DFT results

Q: What does r2SCAN meta-GGA give for monoclinic C3In2N6 (C2/m) (-1.5% uniaxial strain along [100]) (remark: without LO-TO splitting)?
A: The highest optical phonon frequency at Γ is 2130 cm-1.

Q: What does HSE06+D3(BJ) give for monoclinic AsCoO4 (C2/m) (+1.2% biaxial strain in the (100) plane) (remark: without LO-TO splitting)?
A: The highest optical phonon frequency at Γ is 716 cm-1.

Task: estimate the r2SCAN meta-GGA result for ilmenite-type MnNiO3 (R-3) (-2% biaxial strain in the (0001) plane) (remark: without LO-TO splitting).
Answer: highest optical phonon frequency at Γ 685 cm-1

Task: estimate the PET-OMAD-S+D3(BJ) (machine-learned potential) result for InGa5BAs7 (R3m) (+3% uniaxial strain along [0001]) (remark: without LO-TO splitting).
Answer: highest optical phonon frequency at Γ 608 cm-1

Task: estimate the DFT (PBEsol) result for VRuNi (P-6m2) (remark: without LO-TO splitting).
Answer: highest optical phonon frequency at Γ 293 cm-1

Task: estimate the r2SCAN meta-GGA result for triclinic gold indium oxide AuIn3O6 (P-1) (remark: without LO-TO splitting).
Answer: highest optical phonon frequency at Γ 648 cm-1

Task: estimate the r2SCAN meta-GGA result for orthorhombic radium aluminum indium telluride RaAlInTe4 (I222) (remark: without LO-TO splitting).
Answer: highest optical phonon frequency at Γ 309 cm-1

Q: What does HSE06 hybrid DFT give for HfRuNiSi2 (I-4m2) (remark: without LO-TO splitting)?
A: The highest optical phonon frequency at Γ is 543 cm-1.

Q: What does r2SCAN+rVV10 give for monoclinic C3H9BF3P (P21/m) (remark: without LO-TO splitting)?
A: The highest optical phonon frequency at Γ is 3149 cm-1.

Q: What does DFT (PBEsol) give for Ti4Si3GeTe4 (I-42m) (remark: without LO-TO splitting)?
A: The highest optical phonon frequency at Γ is 369 cm-1.

Task: estimate the DFT (PBEsol) result for trigonal AsB6P2Sb3 (P3m1) (-1.6% biaxial strain in the (10-10) plane) (remark: without LO-TO splitting).
Answer: highest optical phonon frequency at Γ 776 cm-1

Q: What does r2SCAN+rVV10 give for orthorhombic Ba2MnSe2Te (Pnma) (remark: without LO-TO splitting)?
A: The highest optical phonon frequency at Γ is 239 cm-1.

Task: estimate the DFT (PBEsol) result for InGa3As4 (I-42m) (at 1.5 GPa) (remark: without LO-TO splitting).
Answer: highest optical phonon frequency at Γ 272 cm-1

Task: estimate the r2SCAN+U result for monoclinic lanthanum cobalt manganese oxide La2CoMnO6 (P21/c) (remark: without LO-TO splitting).
Answer: highest optical phonon frequency at Γ 630 cm-1
When it is measured, the highest zone-centre phonon is 642 cm⁻¹ (polycrystal, 295 K, Raman).

Task: estimate the HSE06 hybrid DFT result for La4Ru4Si3Ge (I4mm) (remark: without LO-TO splitting).
Answer: highest optical phonon frequency at Γ 360 cm-1

Task: estimate the HSE06 hybrid DFT result for TiO2 (Fd-3m) (remark: without LO-TO splitting).
Answer: highest optical phonon frequency at Γ 668 cm-1
Experiment gives TiO2 (P42/mnm) a highest zone-centre phonon of 828 cm⁻¹ (300 K, polarised Raman).